DFT results

Task: estimate the DFT-r2SCAN result for NiAu2Te2 (space group Ibam, no. 72).
Answer: calculated band gap 0.00 eV

Task: estimate the DFT-HSE06 result for SrZrN2 (space group R-3m, no. 166).
Answer: calculated band gap 1.16 eV

Q: What does HISS give for LuScB4 (space group Pmmm, no. 47)?
A: The calculated band gap is 0.00 eV.

Q: What does r2SCAN+U give for La2NiInO6 (space group P2_1/c, no. 14)?
A: The calculated band gap is 0.50 eV.

Q: What does DFT-HSE06 give for Sc2IrO6 (space group P321, no. 150)?
A: The calculated band gap is 2.01 eV.

Task: estimate the HSEsol result for Sc6YGaO12 (space group R-3, no. 148).
Answer: calculated band gap 6.09 eV

Task: estimate the DFT-r2SCAN result for YZn4Ga3 (space group P4/mmm, no. 123).
Answer: calculated band gap 0.00 eV

Q: What does DFT-HSE06 give for Y2TaNbO8 (space group P2)?
A: The calculated band gap is 5.14 eV.

Task: estimate the DFT-HSE06 result for Cr3SCl7 (space group P3m1, no. 156).
Answer: calculated band gap 3.18 eV

Q: What does DFT-HSE06 give for SrRu2As2 (space group I4/mmm, no. 139)?
A: The calculated band gap is 0.00 eV.
Measurements on it find a band gap of 0 eV (a metal, no gap).

Q: What does r2SCANh give for YBi7In8O24 (space group P1, no. 1)?
A: The calculated band gap is 4.09 eV.

Task: estimate the sX-LDA result for rhombohedral Bi2Se3 (space group R-3m) (+2.4% uniaxial strain along [11-20], other dimensions held).
Answer: calculated band gap 0.61 eV
In experiments on unstrained Bi2Se3 (tetradymite, R-3m), the band gap is 0.27 eV (298 K).

Task: estimate the M06-SX result for Cd3Zn3S2Se4 (space group P3m1, no. 156) (uniaxial strain ε = -1.6% along [1-100]).
Answer: calculated band gap 1.82 eV

Task: estimate the DFT-r2SCAN result for Ti3VFe4 (space group P4/mmm).
Answer: calculated band gap 0.00 eV

Task: estimate the DFT-r2SCAN result for Y4PdAg3 (space group Pmm2).
Answer: calculated band gap 0.00 eV

Task: estimate the HSE06+D3 result for LiFePO4 (space group Pnma) (remark: D3 may have made this false).
Answer: calculated band gap 4.14 eV